First-principles data

At the DFT (r2SCAN) level, tetragonal Ir2CoGa [P4/mmm, no. 123] shows an optical absorption per unit volume of a small spherical particle in water between 400 and 700 nm of 11 μm²/μm³ and an optical absorption per unit volume of a small spherical particle in water between 700 and 1350 nm of 4.6 μm²/μm³. According to DFT (r2SCAN), monoclinic YMg9Au3 [C2/m, no. 12] has a per-atom electron population of the occupied Y(4d) states of 2.7, a normalized first moment of the occupied Y 4d projected density of states about E_F of -1.30 eV, a per-atom electron population of the occupied Au(5d) states of 9.8 and a normalized first moment of the occupied Au 5d projected density of states about E_F of -5.14 eV. According to DFT (r2SCAN), a β-BeO(100) slab (top layer BeO, then BeO) has a height of occupied surface states above the valence-band maximum (VBM) of 0.25 eV and a directionally averaged tensile surface stress of -0.8 N/m. According to hybrid DFT (HSE06), tetragonal TiOF2 [P4/mmm, no. 123] has a calculated direct band gap of 3.84 eV and a calculated fundamental gap including spin–orbit effects of 3.83 eV. When TiOF2 (cubic, Pm-3m) is measured, the band gap is 2.97 eV (powder, UV-Vis diffuse reflectance). At the r²SCAN+D4 level, monoclinic La6SbTe3S2 [C2/m, no. 12] shows a DOS within ~0.4 eV of E_F of 0.514 states/eV per atom. According to DFT (PBEsol), cubic Ru6CoIr [Pm-3, no. 200] has a magnetic moment of 0.10 μ_B/atom. According to DFT (r2SCAN), cubic Eu2RhH6 [Fm-3m, no. 225] has a max. atomic moment of 6.78 μB, a magnetisation μ_0M of 1.59 T and a magnitude of the spin polarization at the Fermi level of 20 %. At the DFT (r2SCAN) level, ferroelectric orthorhombic ZrO2 shows a slope of the CB edge energy vs. temperature at T = 300 K in a fixed cell of -0.30 meV/K, a conduction band edge shift due to zero-point motion in a fixed cell of -263 meV and a CBM renormalization at 300 K without thermal expansion of -309 meV. At the DFT (r2SCAN) level, TiNi14Al [P4/mmm] shows an elastic shear modulus of 100 GPa and a Young's modulus of 259 GPa. At the hybrid DFT (HSE06) level, La5GaSe8 [I-4] shows a calculated E_gap of 1.67 eV. According to DFT (r2SCAN), SrPd4Sn2 [P42/mnm] has an imaginary part of the interband dielectric function at 3 eV of 8.2 and an imaginary part of the interband dielectric function at 5 eV of 4.7. According to HSE06+SOC, free holes in monoclinic Ti(AsO4)F [C2/c, no. 15] has a peak thermoelectric power factor per relaxation time at 300 K of 7.0 ×10¹⁰ W/(m K² s), a peak thermoelectric power factor per relaxation time at 600 K of 15 ×10¹⁰ W/(m K² s) and a peak thermoelectric power factor per relaxation time at 900 K of 22 ×10¹⁰ W/(m K² s). According to r²SCAN+U shifted to the HSE06 gap, triclinic Hf2MoO6 [P-1, no. 2] has a calculated onset–gap separation (E_onset − E_gap) of 0.03 eV and an ideal solar conversion efficiency of a 0.5 micron thick PV cell without phonon-assisted absorption of 21.0 %. At the r²SCAN+U level, BaCoO2Cl [Cmcm] shows an average volume of barium atoms by Bader partitioning of 25.5 Å3, an average volume of cobalt atoms by Bader partitioning of 12.3 Å3, an average volume of oxygen atoms by Bader partitioning of 15.2 Å3 and an average volume of chlorine atoms by Bader partitioning of 35.1 Å3. At the DFT (r2SCAN) level, YMgNi4 [F-43m] shows an elastic shear modulus of 62.9 GPa, a Young's modulus of 163 GPa, a Poisson ratio (ν) of 0.30, a calculated density of 6.90 g/cm^3, an incompressibility K of 134 GPa and a universal anisotropy of 0.13. At the hybrid DFT (HSE06) level, tetragonal Li2ZnGeS4 [I-4, no. 82] shows an average volume per atom of 20.1 Å3/atom. Experiment gives Li2ZnGeS4 (Pc) a volume of 19.84 Å³/atom (296 K, diffraction).